crystal; symmetry; case; method; remark; result; expt.
YMg2Au4Ga; R-3m; -; r2SCAN; -; "imaginary dielectric function ε2 (interband only) at 3 eV 8.2; imaginary dielectric function ε2 (interband only) at 5 eV 5.5"; -
Zr3NbSe8; R-3m; -; r2SCAN+rVV10; -; atomic volume 25.3 Å³ per atom; -
HfAu6Zn; C2/m; -; r2SCAN; -; "electric field gradient Vzz at Hf 3.97 ×10²¹ V/m²; Hf quadrupolar coupling constant CQ (absolute value) 324 MHz; electric field gradient Vzz at Zn -2.69 ×10²¹ V/m²; Zn quadrupolar asymmetry parameter ηQ 0.50"; -
L10 CuAu; P4/mmm; -; r2SCAN; -; "plasma frequency 8.73 eV; r.m.s. Fermi speed 12.3 ×10⁵ m/s; product of electrical resistivity ρ and carrier mean free path λ 8.02 ×10⁻¹⁶ Ω m²; minimum plasma frequency 8.54 eV; maximum plasma frequency 8.83 eV; figure of merit ρλ along the optimal transport axis 7.68 ×10⁻¹⁶ Ω m²"; -
monoclinic InGa₃O₆; Cm; N_{O} defect, on the 2a site, fractional coordinates 0.31, 0, 0.41; HSE06; The perfect crystal gains by a distortion that a defect or a carrier set off in another calculation, so it is probably unstable at 0 K, and these numbers are for the undistorted form; "(-/0) defect level above the top of the valence band 1.01 eV; (-/0) defect level below the bottom of the conduction band 2.34 eV"; -
tetragonal AgHg₂AlS₄; I4̄; -; HSE06; -; computed band-gap energy 1.50 eV; -
tetragonal BaY₂F₈; P4/mmm; -; r2SCAN; -; "mean phonon frequency ⟨ω⟩ for Ba atoms 105 cm⁻¹; mean phonon frequency ⟨ω⟩ for Y atoms 191 cm⁻¹; mean phonon frequency ⟨ω⟩ for F atoms 276 cm⁻¹"; -
GeAs; R3m; -; r2SCAN+rVV10; -; "shear modulus 25.5 GPa; Young's modulus E 61.9 GPa; Poisson's ratio 0.21; density 5.08 g/cm³; modulus of hydrostatic compression 25.9 GPa; universal anisotropy index A^U 4.1"; GeAs (tetragonal high-pressure phase (distorted NaCl), quenched, I4mm): density 6.1 g/cm³ (X-ray density)
monoclinic HfTi₄Ta; C2/m; -; r2SCAN; -; "mean Bader atomic volume of hafnium 23.1 Å^3; mean Bader atomic volume of titanium 15.2 Å^3; mean Bader atomic volume of tantalum 27.0 Å^3"; -
olivine-type Mg₂SiS₄; -; -; r2SCAN; -; "stiffness matrix element C11 94.1 GPa; stiffness matrix element C12 39.2 GPa; stiffness matrix element C13 32.8 GPa; stiffness matrix element C22 94.5 GPa; stiffness matrix element C23 33.0 GPa; stiffness matrix element C33 148 GPa"; -
Se5S3; P1; -; PET-OMAD-S+D3(BJ) (machine-learned potential); -; lowest zone-center optical phonon frequency (negative if imaginary) 35.04 cm⁻¹; -
α-Sn; Fd-3m; -3% uniaxial strain along [110], other dimensions held; r2SCAN; -; "mean NN distance 2.807 Å; shortest Sn–neighbor distance in the first coordination shell 2.807 Å; longest Sn–neighbour distance in the first coordination sphere 2.825 Å"; -
monoclinic K₃Tl₂AcO₆; C2/m; -; r2SCAN; -; "m*_DOS (electrons) 0.37 m_e; effective conduction band density of states (300 K) 5.6e+18 per cm³; energy distance from the lowest conduction band to the next 1.73 eV; hole effective mass 3.8 m_e; m*_DOS,h 6.3 m_e; effective density of states in the valence band at room temperature 4e+20 per cm³"; -
cubic ZrAuAl; F4̄3m; -; PBEsol; -; atomic volume 20.3 Å³ per atom; -
tetragonal FeTaNbO₆; P4₂nm; -; r2SCAN+U; -; "dE_g/dP -14.9 meV/GPa; computed hydrostatic deformation potential of the gap (dE_g/dlnV) 2.96 eV; computed dE_g^dir/d ln V 2.77 eV; d(log moment)/d(log volume) 0.08; modulus of hydrostatic compression 200 GPa"; -
tetragonal MnCoPt₂; P4/mmm; -; r2SCAN with spin–orbit coupling; -; "magnetic anisotropy energy density 6.33 MJ/m³; magnetocrystalline anisotropy energy 1.1 meV per magnetic atom"; -
CuAu-ordered Ga₂AsP; -; -; GW (G0W0 from r2SCAN); -; "computed direct gap Eg^dir 2.08 eV; quasi-particle pole strength at the valence band top 0.78; spectral weight of the quasiparticle peak at the CBM 0.80; computed band gap with SOC 1.97 eV; computed direct band gap with SOC 2.01 eV"; "Ga2AsP (alloy, F-43m): band gap 2.0 eV (300 K); GaP0.5As0.5 (alloy, F-43m): smallest direct gap 2.04 eV (polycrystal, 1e+17 carriers per cm³, 300 K, electroreflectance)"
tetragonal LaCo₂B₂; I4/mmm; +1.5% axial strain in the [001] direction; LAK; -; near-Fermi-level density of states (DOS, window half-width ≈ 0.2 eV) 0.418 states/eV per atom; -
tetragonal CdCu₂Zn₄; I4/mmm; -; PET-OMAD-S (machine-learned potential); -; atomic volume 14.2 Å³ per atom; -
TlCoBiCl6; P312; S substituting for Cl, 1 in 18; HISS; -; "computed energy gap between occupied and unoccupied states 2.381 eV; total magnetic moment per cell 10 μ_B; maximum local spin moment 2.769 μ_B"; -
amorphous La₂Si₂O₇; -; Clᵢ defect; HSE06; "this method missed its lab check; a learned potential made the glass"; "1σ site-to-site variation in the vertical trap level above EV, charge state change +1 to 0 0.41 eV; 1σ site-to-site variation in the vertical trap level above EV, charge state change 0 to -1 0.27 eV"; -
monoclinic LiMn₂O₄; C2/m; (001) facet, top layer a half layer of Mn, then Li, from the bulk band edges; r2SCAN+U; -; VBM depth below vacuum 3.82 eV; -
ThCo2Ga3; P6/mmm; -; r2SCAN; -; atomic volume 16.0 Å³ per atom; -
Zn2TeSe; I-42d; F on Te's site, in the growth that favours it most; r2SCAN+rVV10 with HSE06 band edges; -; formation energy with the Fermi level at midgap 1.56 eV; -